* Li4NdSe8Tm3 (No. 166): DFT (r2SCAN) atomic volume 23 Å^3/atom
* AgNbSb3Ta (No. 24): DFT (r2SCAN) atomic volume 21 Å^3/atom
* MoTa3 (Immm), at 8 GPa: DFT (r2SCAN) atomic volume 17 Å^3/atom
* Ni3SiZn3 (No. 166): DFT-PBEsol atomic volume 12 Å^3/atom
* NbNiO4 (No. 12): r2SCAN+U atomic volume 12 Å^3/atom
* Ga2In (No. 139), uniaxial [100] strain of +3%: PET-MAD-S 1.6 (machine-learned potential) atomic volume 21 Å^3/atom
* TcSbO2F8 (P21/c): r2SCAN+rVV10 atomic volume 14 Å^3/atom
* SrNiF6 (R-3m), -1.5% biaxial strain in the (11-20) plane: DFT (r2SCAN) atomic volume 12 Å^3/atom [expt.: unstrained SrNiF6 (R-3m): volume 12.02 Å³/atom (diffraction)]
* V2MoN3 (R32): HSE12s atomic volume 9 Å^3/atom
* CaPPt3 (No. 129): DFT (r2SCAN) atomic volume 18 Å^3/atom
* ordered Ga0.4In0.6N (No. 12): DFT-PBEsol atomic volume 11 Å^3/atom
* Fe3Sn (P63/mmc): WC atomic volume 13 Å^3/atom [expt.: volume 13.98 Å³/atom (diffraction)]
* CrCuGaO4 (No. 91): r2SCAN+U atomic volume 10 Å^3/atom
* Al8Au2PdY4Zn (No. 8), uniaxial [001] strain of +1.5%: DFT-PBEsol atomic volume 19 Å^3/atom
* CrLaO6Y (No. 2): DFT (r2SCAN) atomic volume 13 Å^3/atom
* CrV3 (No. 225), non-spin-polarized: DFT (r2SCAN) atomic volume 13 Å^3/atom
* ordered TiGa0.2Al0.8 (No. 123): DFT (r2SCAN) atomic volume 16 Å^3/atom
* rutile MgF2 (P42/mnm): r2SCAN+rVV10 atomic volume 11 Å^3/atom [expt.: volume 10.88 Å³/atom (diffraction)]
* AuBiCs2 (No. 67): DFT (r2SCAN) atomic volume 46 Å^3/atom
* Hf7AlN2 (Fm-3m): hybrid DFT (HSE06) atomic volume 18 Å^3/atom
* Ti8AgPdZn2 (I4/mmm), -0.5% uniaxial strain along [001]: r2SCAN+D3(BJ)-ATM atomic volume 16 Å^3/atom
* CaSbSr (No. 139), at 4 GPa: vdW-DF-C09 atomic volume 30 Å^3/atom
* Cs4GeSnTe8Zn2 (No. 22): r2SCAN+rVV10 atomic volume 40 Å^3/atom
* CH4N3Rb (No. 62): r2SCAN+rVV10 atomic volume 10 Å^3/atom [expt.: volume 10.13 Å³/atom (10 K, diffraction)]
* InNiPtY (No. 186): MACE-MPA-0 (machine-learned potential) atomic volume 19 Å^3/atom
* N (No. 194): r2SCAN+D3(BJ) (remark: doubtful: two programs disagree under rev-vdW-DF2) atomic volume 20 Å^3/atom
* AlPt5Si (No. 123): DFT-PBEsol atomic volume 15 Å^3/atom
* ordered Hf1.5Zr1.5In (No. 47): DFT (r2SCAN) atomic volume 22 Å^3/atom
* ordered In0.5Ga0.5Sb (No. 115): DFT-PBEsol atomic volume 32 Å^3/atom
* Al5Ga3N7P (No. 156): SevenNet-0 (machine-learned potential) atomic volume 12 Å^3/atom
* BaAu3Al4 (P4/mmm): DFT (r2SCAN) atomic volume 21 Å^3/atom
* Ba2HfO6Sn (No. 123): DFT (r2SCAN) atomic volume 14 Å^3/atom